DFT results

Tl₂Te₂O₅ in #14
functional: r2SCAN+rVV10
46 component of the elastic stiffness tensor in Voigt notation: -1.6 GPa

CuSbTe in #62
functional: r2SCAN+rVV10
cell volume per atom: 27.9 Å^3/atom

In₄S₂Se₃Te, 2D form
functional: r2SCAN+SOC
remark: doubtful
ionisation energy: 6.03 eV

TcLiNa₃O₅ in #2
functional: r2SCAN shifted to the HSE06 gap
calculated absorption onset energy minus bandgap: 0.03 eV
E_onset (direct absorption, α = 10/μm): 1.92 eV
ideal solar conversion efficiency of a 0.5 micron thick PV cell without phonon-assisted absorption: 20.5 %

InCdCrF₆ in #149
functional: SevenNet-l3i5 (machine-learned potential)
wavenumber of the lowest-lying optical phonon at the Brillouin zone centre (negative if imaginary): 50.01 cm⁻¹

rutile titania, (0 0 1) slab, thickness t = 7.4 Å
functional: DFT-LDA
remark: doubtful: it includes the strain energy of another functional's geometry
surface formation energy: 2.14 J m⁻²
experiment: TiO2 (rutile, P42/mnm): mean surface energy = 2.2 J/m² (surface enthalpy)

WYN₂ in #62
functional: r²SCAN
11 component of the elastic stiffness tensor in Voigt notation: 511 GPa
12 component of the elastic stiffness tensor in Voigt notation: 109 GPa
13 component of the elastic stiffness tensor in Voigt notation: 106 GPa
22 component of the elastic stiffness tensor in Voigt notation: 458 GPa
23 component of the elastic stiffness tensor in Voigt notation: 138 GPa
33 component of the elastic stiffness tensor in Voigt notation: 508 GPa

zinc hexafluorostannate (ZnSnF₆) in #148
functional: r²SCAN
wavenumber of the lowest-lying optical phonon at the Brillouin zone centre (negative if imaginary): 121.4 cm⁻¹

TiZnSb₂O₆ in #1
functional: r²SCAN
clamped-ion dielectric permittivity ε(∞): 4.99
vibrational part of the static dielectric constant: 22.4
n: 2.23
birefringence Δn: 0.155
R (below Eg): 0.146
electronic polarizability volume: 18.5 Å³ per formula unit

Ga₅BP₄Sb₂ in #156
functional: GGA-PBEsol
electronic density of states near the Fermi level (within about 0.4 eV): 0.158 states/eV per atom

Sn₅La₂ in #65
functional: r²SCAN
real part of the dielectric function at 633 nm: -9.9
imaginary part of the dielectric constant at a wavelength of 633 nm: 23

PdRu₂Ti₃ in #123
functional: r²SCAN
Ru-site Vzz: 1.37 ×10²¹ V/m²
ηQ(Ru): 0.00
magnitude of the Ru quadrupole coupling constant: 15.3 MHz
highest-frequency Ru NQR line: 4.58 MHz
Pd-site Vzz: -1.93 ×10²¹ V/m²
ηQ(Pd): 0.00

SrGeN₂ in #61
functional: r²SCAN
n(Ge 4s) per atom summed over filled states: 0.9
centroid of the occupied Ge 4s PDOS (E_VBM = 0): -9.97 eV
n(Ge 4p) per atom summed over filled states: 1.3
centroid of the occupied Ge 4p PDOS (E_VBM = 0): -3.84 eV
n(N 2p) per atom summed over filled states: 4.5
centroid of the occupied N 2p PDOS (E_VBM = 0): -2.03 eV

Gd2Co7B3 in P6/mmm
functional: r²SCAN
n(B 2p) per atom summed over filled states: 2.6
occupied B 2p band center relative to the Fermi level: -3.99 eV

In₂ZnCu₂S₅ in #8, N_S center, Wyck. 2a, frac. coords. 0.3 0 0.53, most defect-favoring growth limit
functional: r2SCAN with HSE06 band edges
formation energy (EF = Eg/2): 1.93 eV

YTaCo2 in P4/mmm
functional: r²SCAN
yttrium 4d density of states at the Fermi energy per eV per yttrium atom: 0.45
tantalum 5d density of states at the Fermi energy per eV per tantalum atom: 0.64
cobalt 3d density of states at the Fermi energy per eV per cobalt atom: 0.21

BeLiSb in #186, free carriers (electrons)
functional: r2SCAN + spin-orbit coupling
remark: The undoped crystal's own electrons and holes change the coefficient by 10 μV/K or more up to 10¹⁸ per cm³ at 900 K, and the second set's often at heavier doping and lower temperature too. Those values hang on the gap, and on giving electrons and holes the same relaxation time. r2SCAN usually makes a gap too narrow. HSE06 gives these bands a gap of 1.12 eV
peak relaxation-time-normalized power factor at room temperature: 25 ×10¹⁰ W/(m K² s)
peak relaxation-time-normalized power factor at 600 K: 89 ×10¹⁰ W/(m K² s)
peak relaxation-time-normalized power factor at 900 K: 170 ×10¹⁰ W/(m K² s)

ReCaN₂ in #123
functional: r²SCAN
Ca-site Vzz: 0.94 ×10²¹ V/m²
ηQ(Ca): 0.00
magnitude of the Ca quadrupole coupling constant: 0.925 MHz
highest-frequency Ca NQR line: 0.198 MHz
Re-site Vzz: 62.2 ×10²¹ V/m²
ηQ(Re): 0.00

Ruddlesden–Popper Ti₃Sr₄O₁₀, Brᵢ center
functional: r2SCAN, against HSE06's band edges
defect donor level below the conduction band edge: 1.59 eV
acceptor level above the VBM: 1.77 eV
energy separation between the deepest defect level and the nearest band edge: 1.59 eV

MoO₂(101) [P4₂/mnm]/HfO₂(210) [Pca2₁]
functional: r2SCAN+rVV10
remark: this method failed a lab check: work of separation
ideal work of separation (W_sep): 2.07 J m⁻²

ordered Sc₀.₅Al₀.₅N in #33
functional: r2SCAN+rVV10
equilibrium crystal shape (ECS) flatness: 1.034
average surface energy of the equilibrium crystal shape: 2.19 J m⁻²
5 nm particle formation energy: -1.560 eV per atom

SiSe2 in P63/mmc
functional: rev-vdW-DF2
ΔE relative to I4̄2d: 423.7 meV atom⁻¹

Au₄LaGe₂ in #65
functional: r²SCAN
n(Ge 4s) per atom summed over filled states: 1.4
occupied Ge 4s band center relative to the Fermi level: -9.32 eV
n(Ge 4p) per atom summed over filled states: 3.0
occupied Ge 4p band center relative to the Fermi level: -4.00 eV

AlAuTi₄N₂ in #187
functional: r²SCAN
interband ε2 at 0.5 eV: 51
interband ε2 at 0.75 eV: 57
interband ε2 at 1 eV: 44
interband ε2 at 1.25 eV: 35
interband ε2 at 1.5 eV: 33
interband ε2 at 2 eV: 18

zinc sulphide (ZnS) in #186
functional: GGA-PBEsol
wavenumber of the lowest-lying optical phonon at the Brillouin zone centre (negative if imaginary): 17.61 cm⁻¹
average high-frequency dielectric constant: 6.088
mean long-wavelength refractive index: 2.467
optical anisotropy Δn (ne − no): 0.002
experiment: ZnS (F-43m): refractive index = 2.364 (at 600 nm, minimum deviation in a prism); ZnS (phase not stated): electronic permittivity = 5; ZnS (wurtzite, P63mc): size of the birefringence = 0.02

cupric thiocyanate (Cu(SCN)₂) in #2
functional: r2SCAN+rVV10 and HSE06
static εr: 6.6

NiPtFe in #107, biaxial ε∥ = +2.4%, (110) plane
functional: HSE
remark: doubtful: it relaxed to a cell whose proportions differ from the given one's by over 8%
cell volume per atom: 13.4 Å^3/atom

C₈H₈OS₂ in #2
functional: HSE
calculated Eg: 2.74 eV

Cu₂CrTi₃P₆O₂₄ in #146
functional: r2SCAN+U
Cr magnetic moment: 2.39 μB

BaAg4As2 in R-3m
functional: PET-OMat-S (machine-learned potential)
C44: 11.19 GPa
νH: 0.395
longitudinal wave speed cL in a polycrystal: 3.170 km/s
isotropic aggregate VS: 1.321 km/s
Debye temperature from elastic constants: 157.4 K

grattarolaite (Fe₃O₇P)
functional: r2SCAN+U
formation energy: -1.97 eV per atom

LaYCu2O2Se2 in P4mm, holes
functional: HSE06 + spin-orbit coupling
absolute Seebeck coefficient S(T = 900 K) at doping level N = 1e+18 cm⁻³: 695 uV/K
absolute Seebeck coefficient S(T = 900 K) at doping level N = 1e+19 cm⁻³: 497 uV/K
absolute Seebeck coefficient S(T = 900 K) at doping level N = 1e+20 cm⁻³: 305 uV/K
absolute Seebeck coefficient S(T = 900 K) at doping level N = 1e+21 cm⁻³: 138 uV/K